DFT results

Compound; Symmetry; System; Theory; Remark; Result; measured
Ba₄O₃₆Si₁₂Sn₃Ti; P312; -; HSE06 hybrid DFT; -; theoretical band gap with spin-orbit coupling 5.30 eV; -
AgPt₆Sb; Fm3̄m; -; SG4; -; lowest optical phonon at the zone centre (negative if imaginary) 35.09 cm⁻¹; -
AlIr₂Nb; Fm3̄m; -; SOGGA; -; volume 15 Å³/atom; -
NiP on 3C-SiC(110); -; -; r2SCAN meta-GGA; -; interface energy 1.93 J/m²; -
cubic SrPd₂(111)/L12 Ni₃Si(111); -; -; r2SCAN+rVV10; -; "work of separation 2.37 J/m²; shortest distance across 2.41 Å; contact potential -2.32 eV"; -
Cl₆Cs₂Zr; P3̄m1; +1% uniaxial strain along [1-100]; HSE06 hybrid DFT; -; lowest optical phonon at the zone centre (negative if imaginary) 34.77 cm⁻¹; -
Ag₂Bi₂O₂SSe; P4mm; p-type conduction; r2SCAN + SOC; The undoped crystal's own electrons and holes change the coefficient by 10 μV/K or more up to 10¹⁸ per cm³ at 600 K and up to 10¹⁹ at 900 K, and the second set's often at heavier doping and lower temperature too. Those values, of which some even have their sign reversed, hang on the gap, and on giving electrons and holes the same relaxation time. r2SCAN usually makes a gap too narrow. HSE06 gives these bands a gap of 0.92 eV; highest power factor over relaxation time (with a coefficient of at least 100 microvolt per K, 300 K) 18 ×10¹⁰ W/(m K² s); -
C36H29N3O8; P1; -; r2SCAN+rVV10; -; "electron density of states mass 2.7 m_e; effective density of conduction states at 300 K 1.1e+20 per cm³; distance to the next conduction band 1.73 eV; hole density of states mass 17 m_e; effective density of valence states at 300 K 1.7e+21 per cm³; distance to the next valence band 0.17 eV"; -
CrCuS₄Zr; P2/m; -; HSE06 hybrid DFT; -; theoretical band gap 0.9 eV; -
Pa2NpO6; P-3m1; -; r2SCAN meta-GGA; -; formation energy -3.9 eV/atom; -
Hf₂N₃Ti₂; Imm2; -; r2SCAN meta-GGA; doubtful: the average over energy may be far from the value at the Fermi level itself, and can even change the other way; density of states within about 0.2 eV of the Fermi level 0.406 states/eV per atom; -
Li₂O; P4₂/mnm; -; r2SCAN meta-GGA; -; theoretical band gap 4.2 eV; Li2O (Fm-3m): band gap 8.0 eV